Simulation summary

r²SCAN+rVV10 gives a disordered solid solution of GeTe$_{0.933}$Se$_{0.067}$ [R3m, rhombohedral] an average germanium–tellurium nearest-neighbour (NN) separation of 2.81 angstrom and an average germanium–selenium nearest-neighbour (NN) separation of 2.62 angstrom.

r2SCAN gives Ge1 Hf2 Si1 V2 [P4mm, tetragonal] an unscreened Drude plasma frequency ħω_p of 3.76 eV, a minimum unscreened plasma energy over polarizations of 2.76 eV, a lowest-energy plasmon of 18.53 eV, a total solar absorptance of an opaque surface of 43 %, a visible transmittance T$_{vis}$ at a film thickness of 10 nm of 21 % and a spectral width of the hyperbolic regime of 0.00 eV.

r2SCAN predicts that a neutral O vacancy in La4Ti3O12 [R-3] (site 18f at -0.0 0.44 0.29, O-rich) has a formation energy before geometry optimization of 6.26 eV and a total magnetic moment change ΔM of 0.0 Bohr magnetons.

HSE06 gives Fr1 O3 Pd2 [R$\bar{3}$m, rhombohedral] a computed band gap E$_g$ of 1.91 eV.

r2SCAN gives Sc8CO3N3 [R-3m] an imaginary part of the interband dielectric function at 3 eV of 3.3 and an imaginary part of the interband dielectric function at 5 eV of 5.5.

In experiments on unstrained Ge (P43212), the volume is 20.45 Å³/atom (diffraction). HSE06 predicts that Ge [P43212] (-0.5% biaxial strain in the (001) plane) has an atomic volume of 20.6 A^3/atom.

r2SCAN gives Cu3 Pt2 [R$\bar{3}$m, rhombohedral] a ⟨ε$_2$^inter⟩ (λ = 800–2500 nm) of 44.9, a mean absorption cross section per unit volume of a small sphere in water at wavelengths from 700 to 1350 nm of 3.0 μm² per μm³ and a mean absorption cross section per unit volume of a small sphere in water at wavelengths from 400 to 700 nm of 18.8 μm² per μm³.

r²SCAN+U gives CuNi2AsO6 [P1] an energy above the convex hull of 70 meV per atom and a ρ of 6.09 g cm⁻³.

r2SCAN predicts that Cs1 O12 Te2 V3 [P6$_3$, hexagonal] has a Pugh's ductility index (B/G) of 1.75, a longitudinal acoustic velocity of 4.17 km s⁻¹, a transverse acoustic velocity of 2.38 km s⁻¹, an average speed of sound of 2.64 km s⁻¹, a characteristic Debye temperature Θ of 323 K and a theoretical minimum κ$_L$ of 0.84 W m-1 K-1.

r2SCAN predicts that Sc2 Sn1 Zn1 [P4/mmm, tetragonal] has a Néel temperature of 180 K, a mean-field critical temperature of 290 K, a Curie–Weiss temperature of 255 K and a magnon bandwidth of 667 meV.

r²SCAN+rVV10 gives La4 Ni3 Sb8 [P$\bar{4}$m2, tetragonal] an electron occupation of the 5s subshell per antimony atom of 1.6, an occupied Sb 5s band center relative to the Fermi level of -9.29 eV, an electron occupation of the 5p subshell per antimony atom of 3.5 and an occupied Sb 5p band center relative to the Fermi level of -2.70 eV.

r²SCAN+U predicts that Cr1 O3 V1 [P$\bar{1}$, triclinic] has an energy above the convex hull of 7 meV per atom and a ρ of 5.05 g cm⁻³.